According to r²SCAN + spin-orbit coupling, Ac2ScGaO6 (Fm-3m, no. 225) has a valence spin splitting of 0.00 meV, a valence spin splitting coefficient α of 0.00 eV Å, a conduction spin splitting of 0.00 meV and a conduction spin splitting coefficient α of 0.00 eV Å.
At the PBEsol level, C15 ZrV2 (Fd-3m) shows a volume of 15.9 Å³ per atom. Experiment gives ZrV2 (Fd-3m) a volume of 17.23 Å³/atom (diffraction).
At the r²SCAN+rVV10 with HSE06 band edges level, cubic ScN(100) on orthorhombic AlGaN2(010) [wurtzite (10-10)] shows a valence offset (film less substrate) of 1.78 eV and a conduction offset (film less substrate) of -1.68 eV.
According to r²SCAN, Zr2NiGe (P21/m, no. 11) has an elastic constant (C46) of -5.1 GPa.
According to r²SCAN+rVV10, C16H20CuN4O6 (P-1, no. 2) (remark: has imaginary modes) has a most imaginary phonon frequency of -470 cm-1, a highest phonon frequency of 3772 cm-1 and a highest longitudinal phonon frequency at gamma of 3772 cm-1.
According to r²SCAN, GdScO3 (P63/mmc, no. 194) has a net moment of 0.00 μB per atom.
At the r²SCAN level, ScCoIr2B2 (Cmmm, no. 65) shows a wavelength (dip in reflectance) of 470 nm and a reflectance (dip in reflectance) of 47 %.
According to BLYP, V6O13 (C2/m, no. 12) has an isotropic shear modulus of 56.2 GPa, an isotropic Young's modulus of 148 GPa, an isotropic Poisson's ratio of 0.313, an elastic constant C11 of 266 GPa, an elastic constant C12 of 153 GPa and an elastic constant C13 of 85.0 GPa.
According to r²SCAN+rVV10, CsTl2VSe4 (I-42m, no. 121) has an energy above hull of 15 meV/atom, a cohesive energy of 3.50 eV/atom, a density of 5.94 g/cm³ and a formation energy with spin-orbit coupling of -0.817 eV/atom.
According to r²SCAN+rVV10, cubic CoSi(110) covered by tetragonal TaO2(100) has a work of separation of 1.46 J/m², a shortest distance across of 1.69 Å and a contact potential of -0.498 eV.
According to HSE06, K on the La site (K_La) in KLaS2 (R-3m, no. 166) has a transition level above valence band (0/-2) of 0.91 eV and a transition level below conduction band (0/-2) of 2.58 eV.
At the r²SCAN level, Zr2CoP (Amm2, no. 38) shows a shear modulus of 85.4 GPa, a Young's modulus of 215 GPa, a Poisson ratio of 0.26, a density of 6.73 g/cm³, a hydrostatic bulk modulus of 148 GPa and a universal anisotropy index of 0.50.
At the r²SCAN level, MgNb4O10 (P1, no. 1) (T/K = 600) shows a lattice thermal conductivity (a) of 3.3 W/(m K), a lattice thermal conductivity (b) of 3.5 W/(m K) and a lattice thermal conductivity (c) of 2.9 W/(m K).
According to r²SCAN, Sr2ScIr4Ge3 (P-4m2, no. 115) has a bulk modulus of 127 GPa.
According to r²SCAN, Pd4Sn3 (I4/mmm, no. 139) has a resistivity times mean free path along worst axis of 29.7 ×10⁻¹⁶ Ω m².
At the HSE06 level, Si2TeSe3 (C2, no. 5) shows a calculated least direct gap of 2.74 eV and a calculated band gap with spin-orbit coupling of 2.49 eV.